Calculated properties

Bi2Ge2O7 [Fd-3m], -1.2% uniaxial strain along [001] by GGA-PBEsol -> volume 11.9 Å3/atom
CrMo2B2 [P4/mbm] by GGA-PBEsol -> volume 10.3 Å3/atom
chalcopyrite copper gallium diselenide by r²SCAN -> volume 21.8 Å3/atom; vs observed: volume = 21.76 Å³/atom (293 K, diffraction)
InGaP2 [Cmmm], at 6 GPa by GFN1-xTB (tight binding) -> volume 23.6 Å3/atom
Ag8Al3Ga3 [Pm] by GGA-PBEsol -> volume 16.4 Å3/atom
TiRuBi2O6 [R-3m], at 6 GPa by r²SCAN -> volume 12.3 Å3/atom
wurtzite cadmium selenide, +1.6% biaxial strain in the (11-20) plane by GGA-PBEsol -> volume 28.7 Å3/atom; vs observed: unstrained CdSe (P63mc): volume = 28.05 Å³/atom (diffraction)
CrTi8 [I4/mmm] by r²SCAN -> volume 16.5 Å3/atom
Ga16Co3Y4 [P4/mmm] by r²SCAN -> volume 17.1 Å3/atom
VTaCuO6 [P-1], P-1 order with 67% unlike pairs by PET-OMat-S (machine-learned potential) (remark: not the ground state) -> volume 12.1 Å3/atom
InMn2Ge [P4/mmm] by rev-vdW-DF2 -> volume 14.6 Å3/atom
SnBi2SrS5 [P3m1] by r²SCAN -> volume 26.9 Å3/atom